Experimentally, BaSnO3 (phase not stated) has a band gap of 2.99 eV (single crystal, 297 K, indirect, undoped, extrapolated absorption edge, optical absorption). We ran HSE06 on barium stannate (C2/c, monoclinic) and found that its computed band gap is 4.13 eV. We ran HSE06 on Ta2SrNaO6F (Imma, orthorhombic) and found that its computed band gap is 5.28 eV. When Sn6RhSc2 (Cmmm, orthorhombic) is calculated with r²SCAN, the computed band gap is 0.00 eV. When HfSe2S (P2_1/m, monoclinic) is calculated with HSE06, the computed band gap is 1.24 eV. We ran HSE06 on SnNa2GeBr6 (R3, rhombohedral) and found that its computed band gap is 3.15 eV. We ran HSE06 on V2CrTe4 (C2/m, monoclinic) and found that its computed band gap is 0.00 eV. When VLiOF3 (P2_1, monoclinic) is calculated with r2SCAN+U, the computed band gap is 1.07 eV. Measurements on TaO2 (P42/mnm) find a band gap of 0.3 eV (film, spectroscopic ellipsometry). When tantalum dioxide (P2_1/c, monoclinic) is calculated with HSE06, the computed band gap is 1.03 eV. When zinc aluminate (P-42m, tetragonal) is calculated with QSGW, the computed band gap is 7.27 eV. We ran r²SCAN on Cu3BaGe2 (C2/m, monoclinic) and found that its computed band gap is 0.00 eV. When ReCsCl4 (Ama2, orthorhombic) is calculated with HSE06, the computed band gap is 1.81 eV. When BiTeSe (C2/m) (on the lattice of SbTeSe) is calculated with rSCAN, the computed band gap is 0.00 eV. We ran r²SCAN on Rh4V3Ge (P2_1, monoclinic) and found that its computed band gap is 0.00 eV. When IrFr3F6 (C2/m, monoclinic) is calculated with HSE06, the computed band gap is 4.01 eV. When C16H22CdN4O8 (P-1) is calculated with HSE06, the computed band gap is 3.19 eV. When Cu2BS3 (Cc) is calculated with HSE06, the computed band gap is 0.00 eV.